DFT results

Compound & Symmetry & System & Functional & Remark & Volume [Å³/atom] & experiment \\
\hline
SrRuFeO6 & P-31c, no. 163 & - & PBEsol & doubtful & 12.8 & - \\
bismuth trioxide (Bi2O3) & R-3, no. 148 & - & r2SCAN & - & 31.9 & Bi2O3 (P-421c): volume 16.88 Å³/atom (diffraction) \\
LuCN2F & Cmcm, no. 63 & - & PBEsol & - & 11.1 & - \\
Ni4AlSi3 & P-6m2 & - & r2SCAN & - & 11.8 & - \\
Ni2IrSn4 & C2/m, no. 12 & - & r2SCAN & - & 18.6 & - \\
Sr5Si7 & P-62m, no. 189 & - & r2SCAN & - & 25.5 & - \\
BaCaAg2Sn2 & Imm2, no. 44 & - & HSE06 & - & 27.8 & - \\
K3Mn2O8 & C2/m, no. 12 & - & r²SCAN+U & - & 15.4 & - \\
PtTe5 & P2/m, no. 10 & - & HSE06 & - & 29.6 & - \\
gadolinium vanadate (GdVO4) & I41/amd, no. 141 & - & r²SCAN+D4 & - & 13.7 & volume 13.63 Å³/atom (diffraction) \\
In2HfI2Br4 & C2/m & - & r²SCAN+rVV10 & - & 34.0 & - \\
PdSnS4 & C2/m, no. 12 & - & r²SCAN+rVV10 & - & 20.6 & - \\
Sc3Ni8In & R3m, no. 160 & - & r2SCAN & - & 13.4 & - \\
Ba3Pt2Sb4 & C2/m, no. 12 & - & r²SCAN+rVV10 & - & 30.0 & - \\
beta′-As2Te3 & P21/m & - & r²SCAN+D4 & - & 28.9 & As2Te3 (C2/m): volume 28.45 Å³/atom (diffraction) \\
BaMg2LaCo & P4/mmm & - & AM05 & - & 27.6 & - \\
Ta0.222Mo0.778Si2 & P6222, no. 180 & random mixed crystal & r2SCAN & - & 13.5 & - \\
Cu2ZnCdV2O8 & C2/m, no. 12 & biaxially strained by +1.5% in the (001) plane & r2SCAN & - & 11.9 & - \\
Ta4N3 & I4/mmm, no. 139 & - & HSE06 & - & 11.7 & - \\
chalcopyrite silver aluminum diselenide & - & - & PBEsol & - & 24.1 & volume 23.83 Å³/atom (diffraction) \\
C16H9CrMnO7 & P-1, no. 2 & - & r²SCAN+rVV10 & - & 11.1 & - \\
NaLi2BrI2 & I4/mmm & at 3 GPa & MS1 & - & 24.3 & - \\
Co2Ni2GeSi & P4mm, no. 99 & - & PBEsol & - & 11.3 & - \\
FeIn3 & P42/mnm, no. 136 & without spin polarization & r2SCAN & - & 20.8 & - \\
Ba4PHS2 & Imma, no. 74 & - & r²SCAN+rVV10 & - & 32.4 & - \\
C24H32CoN10O10 & P-1 & - & r²SCAN+rVV10 & - & 8.9 & - \\
CuSn & P21/m, no. 11 & - & PBEsol & - & 17.8 & CuSn (P63/mmc): volume 19.33 Å³/atom (diffraction) \\
stannite Cu2HgGeTe4 & I-42m, no. 121 & - & PBEsol & - & 28.0 & - \\
zinc zirconate (ZnZrO3) & R3c, no. 161 & - & rigid-ion Morse (force field) & - & 11.5 & - \\
Co2Al2Si & P-3m1, no. 164 & - & PBEsol & - & 12.6 & - \\
RbNa2PdO2 & Pnnm, no. 58 & - & r2SCAN & - & 18.8 & - \\
Mg14FeZn & Amm2, no. 38 & - & r2SCAN & - & 21.0 & - \\